{"formula": "CuTaO3", "sg": "R-3", "expt.": "CuTaO3 (R-3c): band gap = 2.23 eV (powder, diffuse reflectance)", "xc": "HSE06", "calculated band-gap energy [eV]": 3.16}
{"formula": "PuRb₃Sc₂Se₆", "sg": "C2/m", "xc": "r2SCAN+rVV10", "energy above the convex hull [meV atom⁻¹]": 10, "E_coh [eV atom⁻¹]": 4.41, "ρ_calc [g/cm3]": 5.14, "formation energy per atom including spin-orbit coupling [eV atom⁻¹]": -1.835}
{"formula": "ClF₆K", "sg": "R3̄", "case": "+2.25% axial strain along [112̄0] at fixed cross-section", "xc": "r2SCAN+D3(BJ)", "total energy per atom referenced to zero strain [meV atom⁻¹]": 0.801, "tension-positive uniaxial stress [GPa]": 0.794}
{"formula": "GaGeLi", "sg": "P6₃mc", "case": "(101̄0) surface, outermost layer 2 Li, subsurface GaGe", "xc": "r2SCAN", "work function Φ [eV]": 3.09}
{"formula": "In₅Ir", "sg": "Pmma", "xc": "r2SCAN+rVV10", "incompressibility [GPa]": 78}
{"formula": "CaN₄P₂", "sg": "Cc", "xc": "r2SCAN", "mean longitudinal optical phonon energy [meV]": 73}
{"formula": "InPt₄Zr", "sg": "Cmcm", "xc": "r2SCAN", "cell volume per atom [Å³/atom]": 17.7}
{"formula": "K3SeF7", "sg": "P4/mbm", "xc": "HSE06", "calculated direct gap E_g^dir [eV]": 5.81, "bandgap calculated with spin–orbit coupling (SOC) [eV]": 5.53}
{"formula": "lithium niobate-type GeO₃Zn", "case": "calculated at 600 K", "xc": "r2SCAN", "percentage ratio of third-order to harmonic forces under classical thermal sampling": 19, "percentage share of four-phonon interactions in the scattering of heat-conducting phonons": 14, "percentage contribution of tunneling to thermal conductivity": 17}
{"formula": "amorphous Sb20Ag15As15Se50", "xc": "r2SCAN+rVV10", "remark": "a learned potential made the glass", "volumetric mass density [g/cm3]": 5.583, "Young modulus [GPa]": 24.6, "mean number of nearest neighbours": 3.29, "bond length averaged over all bonds [angstrom]": 2.645, "formation energy per atom (E_form) [eV atom⁻¹]": -0.102}
{"formula": "CPSb₂Zr₄", "sg": "P3̄m1", "xc": "r2SCAN", "EFG V_zz (C) [×10²¹ V/m²]": 0.01, "EFG V_zz (Sb) [×10²¹ V/m²]": -9.82, "antimony electric field gradient (EFG) asymmetry parameter": 0.00, "magnitude of the Sb quadrupole coupling constant [MHz]": 129, "highest-frequency Sb NQR line [MHz]": 38.7, "EFG V_zz (P) [×10²¹ V/m²]": 0.73}
{"formula": "Fe₆Ga₆Mn", "sg": "R3̄m", "xc": "r2SCAN", "remark": "the magnetic order is undecided", "net magnetic moment μ [Bohr magnetons per atom]": 1.40}